Simulation summary

| compound | symmetry | system | functional | remark | result | expt. |
|---|---|---|---|---|---|---|
| hexagonal RbMgF3 | - | interstitial Mg | r²SCAN with HSE06 band edges | further charges may be stable | number of unpaired spins in charge state +2 0.00; number of unpaired spins in charge state +1 1; number of unpaired spins in charge state 0 0.00 | - |
| Ge | - | C–In defect pair (C_Ge–In_Ge) | HSE | - | defect magnetic moment μ in the q = -1 state 0 Bohr magnetons | - |
| HgZnSSe | Cm, No. 8 | - | Stillinger-Weber (force field) | - | G_H 25.68 GPa; Hill-averaged Young's modulus 68.65 GPa; Poisson's ratio (Hill) 0.337; longitudinal acoustic velocity (polycrystalline average) 3.985 km/s; polycrystalline transverse sound velocity 1.978 km/s; Debye temperature derived from elastic moduli 229.6 K | - |
| Mg3Se2S | Cc, No. 9 | - | r²SCAN+rVV10 | - | shear modulus G 18 GPa; Young's modulus 49 GPa | - |
| ZrGeSb | P4/nmm, No. 129 | - | r²SCAN | - | plasma frequency 4.40 eV; rms Fermi velocity ⟨v_F²⟩^(1/2) 7.05 ×10⁵ m/s; figure of merit ρ_0λ 18.8 ×10⁻¹⁶ Ω m²; minimum plasma frequency 2.34 eV; ħω_p (max) 5.13 eV; resistivity–mean free path product along the best axis 14.0 ×10⁻¹⁶ Ω m² | - |
| SrP8N14 | Cmcm, No. 63 | temp. 600 K | r²SCAN | - | phonon frequency below which 50% of the heat is carried 174 cm-1; phonon frequency below which 90% of the heat is carried 432 cm-1 | - |
| Fe5Ni6Al | Immm, No. 71 | - | r²SCAN | doubtful: it includes the strain energy of another functional's geometry | formation enthalpy -0.17 eV atom⁻¹ | - |
| MnNb3S6 | P6322 | - | r²SCAN | - | net magnetic moment μ 0.43 μB per atom | - |
| Pt2CrAl | P4/mmm | - | r²SCAN | - | formation enthalpy -0.73 eV atom⁻¹ | - |
| La3SbO7 | Cmcm, No. 63 | - | r²SCAN + spin-orbit coupling | - | spin splitting ΔE_VB 0.00 meV; k-linear spin-splitting coefficient of the valence band 0.00 eV Å; energy separation of the spin-split conduction bands 0.00 meV; conduction-band spin-splitting coefficient α 0.00 eV Å | - |
| Cd3BeS4 | Pmn2_1, No. 31 | temperature: 900, bands: hse06, carriers: holes, doping: 19 | strained cells' stresses (r²SCAN+rVV10) | - | longitudinal elastic modulus (AMSET input) 102 GPa | - |
| Y3CS2 | Immm, No. 71 | - | r²SCAN | - | bulk modulus K 104 GPa | - |
| WMoS3Se | P2/m, No. 10 | 2D slab, 2L | rVV10 | doubtful | effective mass of electrons 0.65 mₑ | - |
| ZrRu2Zn | P4/mmm, No. 123 | - | r²SCAN | - | net magnetic moment μ 0.14 μB per atom | - |
| Hf3Zr2Fe2(20-1) surface | C2/m, No. 12 | terminated by half a layer of Zr over Hf | r²SCAN | - | work function 3.20 eV | - |
| SrScAu2 | Fm-3m | - | r²SCAN | - | total DOS at the Fermi energy calculated with SOC 0.79 per eV per atom | - |
| La2Pt3AgGa4 | P-4m2 | - | r²SCAN | metallic, and in good metals electrons carry most of the heat | B/G 4.89; speed of sound (longitudinal) 3.79 km/s; speed of sound (transverse waves) 1.52 km/s; average acoustic velocity 1.72 km/s; Debye temperature 189 K; minimum lattice thermal conductivity κ_min 0.52 W/m·K | - |
| Ba7Cl2F12 | P-6, No. 174 | - | r²SCAN | signs depend on the cell's orientation | ionic contribution to the clamped EO tensor element r11 0.30 pm/V; ionic contribution to the clamped EO tensor element r22 0.18 pm/V | - |
| Be3Hg2ZnS6 | P3m1 | -1.2% biaxial strain in the (0001) plane | PET-OMat-S (machine-learned potential) | - | ΔE vs. the undeformed cell 2.238 meV atom⁻¹; average of the two in-plane principal stresses (tension taken as positive) -1.515 GPa | - |
| Hf3TiSb2P2 | P3m1, No. 156 | - | r²SCAN | metallic, and in good metals electrons carry most of the heat | B/G 1.68; speed of sound (longitudinal) 4.93 km/s; speed of sound (transverse waves) 2.84 km/s; average acoustic velocity 3.16 km/s; Debye temperature 347 K; minimum lattice thermal conductivity κ_min 0.80 W/m·K | - |
| CoGe (100) [C2/m]/FeF2 (101) [P4_2/mnm] junction | - | - | r²SCAN+rVV10 | this method failed a lab check: work of separation | work of separation 1.53 J m-2 | - |
| KSrHgSb | F-43m, No. 216 | - | DD-PBE0 | - | calculated minimum direct band gap 1.191 eV | - |
| KCu3S2 | C2/m, No. 12 | structure relaxed at the r²SCAN level | r²SCAN with independent particles and HSE06's gap, where absorption reaches 1 per μm | by direct transitions alone, 0.17 eV above the indirect gap | calculated E_g^opt 1.70 eV | band gap = 1.46 eV (powder, UV-vis absorption) |
| SrSnO3/LaAl0.25Sc0.75O3 grown on LaAl0.25Sc0.75O3(001) | - | - | a dielectric-dependent hybrid + spin-orbit coupling | this method failed a lab check: barrier for electrons | conduction band offset ΔE_c (positive if lower in the first layer) 2.47 eV | - |
| Mn4CuGe | P4/mmm, No. 123 | - | r²SCAN | - | net magnetic moment μ 0.00 μB per atom | - |
| MoFe2B4 | Immm, No. 71 | - | r²SCAN | - | bulk modulus K 261 GPa | - |
| GaAl3N4 | Pmn2_1, No. 31 | - | r²SCAN | - | m*_DOS (electrons) 0.30 mₑ; 300 K effective density of conduction-band states N_C 4.1e+18 cm⁻³; energy of the next conduction band above the lowest one 1.82 eV; m_h 1.1 mₑ; valence band DOS mass 1.7 mₑ; effective density of states in the valence band at 300 K 5.7e+19 cm⁻³ | - |
| SrOsTeO6 | P312 | - | r²SCAN | - | effective mass of electrons 5.30 mₑ | - |
| K3LiIr2O9 | P6_3/mmc, No. 194 | - | r²SCAN | With all its spins parallel, the crystal lies 34 meV per spin above this order in r2SCAN, which is far more than in the model. So its spins don't follow the model, and none of these values can be relied on | average spin moment per Ir atom including induced moments 1.61 Bohr magnetons | - |
| Au2ZnGeS4 | I-42m | - | SG4 | without LO-TO splitting | maximum zone-center phonon frequency (no LO-TO splitting) 349 cm-1 | - |
| Ca2ZnSi | P2_1/m, No. 11 | - | r²SCAN | - | plasma frequency 0.91 eV; rms Fermi velocity ⟨v_F²⟩^(1/2) 2.47 ×10⁵ m/s; figure of merit ρ_0λ 178 ×10⁻¹⁶ Ω m²; minimum plasma frequency 0.54 eV; ħω_p (max) 1.16 eV; resistivity–mean free path product along the best axis 135 ×10⁻¹⁶ Ω m² | - |
| bilayer with CdI2 on top of HfSSe | - | - | r²SCAN+rVV10 | - | E_bind 11.4 meV/Å^2; d_int 3.63 Å; potential step due to the interface dipole -0.0963 eV | - |